optB86b-vdW predicts that Zr [Fm-3m] has an average volume per atom of 22.6 Å3/atom. Measurements on Zr (Im-3m) find a volume of 23.72 Å³/atom (diffraction).

LDA predicts that Lu3PbC [Pm-3m] (on the lattice of Sc3PbC) has a minimum optical phonon frequency ω_min at the Γ point (imaginary modes negative) of 114.2 cm⁻¹.

DD-r2SCANH with spin-orbit coupling predicts that ZnGaSnP3 [Cm] has a calculated band-gap energy of 1.77 eV.

r2SCAN0 predicts that CsBeF₃ [#40] has a ΔEf of -3.46 eV per atom.

r²SCAN gives SrTl2 [P63/mmc] a volumetric mass density of 8.71 g/cm3, a formation energy with respect to competing phases of -47 meV/atom, an atomisation energy per atom of 2.43 eV per atom and a density of states at the Fermi energy of 0.19 per eV per atom.

HSE06@PBE gives AlBN₂ [#115] a calculated minimum vertical band gap of 4.451 eV.

PBE predicts that Na2BeO2 [I4/mmm] has a conduction-band effective mass of 0.44 m_0.

r²SCAN predicts that zinc-blende AlP [F-43m] (+0.75% shear strain between [001] and [110]) has an E_strained − E_unstrained of 0.196 meV/atom and a shear stress of 0.500 GPa.

r²SCAN predicts that K₂MgPdF₆ [#123] has an average volume per atom of 14.2 Å3/atom.

r²SCAN gives CsFe3Sb5 [P6/mmm] (remark: the magnetic order is undecided) a maximum magnetic moment on an individual atom of 2.74 μB, a saturation magnetization of 0.38 T, an absolute spin polarisation at the Fermi level of 41 % and an energy of the lowest non-ferromagnetic order relative to the ferromagnetic state of 2 meV per magnetic atom.

r2SCAN+rVV10 with independent particles and G0W0's gap, where absorption reaches 1 per μm gives AlSeCl [Pnnm] (gap: G0W0, wavelength: 589, thickness: 500) (remark: by direct transitions alone, 0.33 eV above the indirect gap) an E(α = 1 μm⁻¹) of 6.14 eV.

PBE predicts that NbIrCo₂ [#123] has a ΔEf of -0.31 eV per atom.

PBEsol predicts that HfNbAl₆ [#65] has a calculated band-gap energy of 0.00 eV.

PBEsol predicts that cubic ZnS (+1.5% strain applied along the [111] axis) has an average volume per atom of 19.3 Å3/atom. As measured, unstrained ZnS (F-43m) has a volume of 19.84 Å³/atom (diffraction).

HSE06 gives Mg2SiO4 [I-42d] a net spin moment of 0.00 μB/atom.

PBE0 predicts that c-ZrO₂ (at 6 gigapascals) has a calculated band-gap energy of 5.87 eV. When ZrO2 (cubic fluorite, Fm-3m) at ambient pressure is measured, the band gap is 5.8 eV (indirect).

PET-OMAD-S (machine-learned potential) gives OsO2 [P42/mnm] (+3% biaxial strain in the (001) plane) a minimum optical phonon frequency ω_min at the Γ point (imaginary modes negative) of 152.5 cm⁻¹.

r2SCAN+rVV10 predicts that AlSCl [Pmn21] has a net spin moment of 0.00 μB/atom.

r2SCAN+rVV10 predicts that 1T-Gd₂CCl₂ (remark: the magnetic order is undecided) has a maximum magnetic moment on an individual atom of 6.96 μB, a saturation magnetization of 0.00 T and an energy of the lowest non-ferromagnetic order relative to the ferromagnetic state of 0.0 meV per magnetic atom.

r2SCAN+rVV10 predicts that KCu₄S₃ [#123] has a ΔEf of -0.53 eV per atom.

r2SCAN+rVV10 predicts that SbTeCl [P3m1] has a volumetric mass density of 5.06 g/cm3, a formation energy with respect to competing phases of 4 meV/atom and an atomisation energy per atom of 2.76 eV per atom.

r2SCAN+U+rVV10 predicts that KMnO2 [Pmc21] has a formation energy with respect to competing phases of 8 meV/atom.

r²SCAN gives TaNi₂Os [#59] a net spin moment of 0.00 μB/atom.

PBE+D3(BJ) predicts that K₄IF₃ [#221] has an average volume per atom of 28.4 Å3/atom.

r²SCAN gives MoTeO₆ [#7] an electronic dielectric constant of 5.21, a lowest optical phonon frequency of 94 cm⁻¹, a highest Γ-point phonon frequency including LO–TO splitting of 1022 cm⁻¹, a maximum principal refractive index n_max of 2.38 and a maximum principal-axis Born charge Z* for Mo of 7.45 e.

r²SCAN predicts that Ca3Tc4Ru2Si6 [I4/mmm] has an average volume per atom of 17.2 Å3/atom.

a hybrid's calculation of manganese's light (HSE06 ΔSCF on r2SCAN+U's structure, scaled to measurement) predicts that CsCdPO₄ [#82] has a luminescence energy of divalent manganese of 2.36 eV.

r2SCAN+rVV10 predicts that ScH₂(BH₄) [#50] has a volumetric mass density of 1.80 g/cm3, a formation energy with respect to competing phases of 32 meV/atom, an atomisation energy per atom of 3.42 eV per atom and a density of states at the Fermi energy of 0.03 per eV per atom.

r2SCAN+D4 predicts that YSiCl₅ [#12] has a ΔEf of -1.82 eV per atom.

r²SCAN predicts that Am2O3 [P-3m1] has an average volume per atom of 14.8 Å3/atom. Experiment gives Am2O3 (Ia-3) a volume of 16.77 Å³/atom (diffraction).

r²SCAN gives FeMo(SO₄)₃ [#148] a maximum magnetic moment on an individual atom of 3.93 μB, a saturation magnetization of 0.10 T and an energy of the lowest non-ferromagnetic order relative to the ferromagnetic state of -72 meV per magnetic atom.

HSE06 predicts that Cs₃Ag₃P₂ [#166] has a calculated minimum direct band gap of 2.12 eV.